First-principles data

## Pm-3m TbMg(111)/P63/mmc Nb2AlC(0001)
r²SCAN+rVV10 results
work of separation: 3.18 J m-2
shortest film–substrate distance: 2.91 Å
Φ(TbMg) − Φ(Nb2AlC): -1.46 eV

## AsSeI [P21/c], conduction-band electrons
HSE06 + SOC results
S at carrier concentration 1e+18 cm⁻³ and T = 300 K: -499 μV K⁻¹
S at carrier concentration 1e+19 cm⁻³ and T = 300 K: -304 μV K⁻¹
S at carrier concentration 1e+20 cm⁻³ and T = 300 K: -134 μV K⁻¹
S at carrier concentration 1e+21 cm⁻³ and T = 300 K: -44 μV K⁻¹

## Cs4Mg3Cl10 [I4/mmm]
r²SCAN + SOC results
r2SCAN+SOC band gap: 5.27 eV

## CeIrH6 [R-3m]
r²SCAN results
ΔE_hull: 0.0 meV per atom
cohesive energy: 3.71 eV atom⁻¹
ρ: 7.69 g/cm3
SOC-corrected formation energy: -0.572 eV atom⁻¹

## Al4PAs3 [Amm2]
r²SCAN results
atomic volume: 22.2 Å³/atom

## Rb(NH3)2Br [C2/c]
r²SCAN+rVV10 results
effective hole mass along a direction tilted 10° from the normal to the b–c plane: 1.5 m0
effective hole mass parallel to b: 10 m0
hole band mass in a direction inclined at 10° to [001]: 12 m0

## Sc6Ge2PS3 [C2/m]
r²SCAN results
real dielectric function ε_1(633 nm): 4.7
imaginary dielectric function ε_2(633 nm): 13

## W2MoSnC4 [P3m1]
r²SCAN-L results
enthalpy of formation: 0.47 eV atom⁻¹

## RbGaUBr6 [P-31c]
r²SCAN+U results
average Bader volume per Rb atom: 30.8 Å3
average Bader volume per Ga atom: 24.5 Å3
average Bader volume per U atom: 20.4 Å3
average Bader volume per Br atom: 43.8 Å3

## MgO [Fm-3m], vacancy of Mg next to a vacancy of Mg
r²SCAN results
remark: v_Mg–v_Mg(-4) may not be converged
(3−/4−) level relative to the valence band maximum: 1.88 eV

## a-Ti0.38Zr0.3Nb0.19Si0.13O2.095
r²SCAN+rVV10 results
remark: a learned potential made the glass
high-frequency dielectric constant: 4.65
static relative permittivity: 21.5

## CaNi2 [P63/mmc], (10-10) face, 8.6 Å thick layer
HSE results
calculated E_g: 0.00 eV
measured: bulk CaNi2 (Fd-3m): band gap 0 eV (a metal, no gap)

## C15H12FN3O [P21]
r²SCAN+rVV10 results
ΔE_hull: 280 meV per atom
cohesive energy: 5.15 eV atom⁻¹
ρ: 1.49 g/cm3

## MnSc2In2Al3O12 [P-6m2], transition: Néel
HSE06 fit to orders results
Curie-Weiss temperature from HSE06 energy mapping: -889 K

## HfMo8 [I4/mmm]
HSE results
atomic volume: 15.9 Å³/atom

## Sr6PdZn5 [Cmmm]
r²SCAN results
electric field gradient V_zz at Pd: -0.44 ×10²¹ V/m²
quadrupole asymmetry parameter for palladium: 0.26
absolute value of the nuclear quadrupole coupling constant of palladium: 6.97 MHz
highest Pd NQR frequency: 2.07 MHz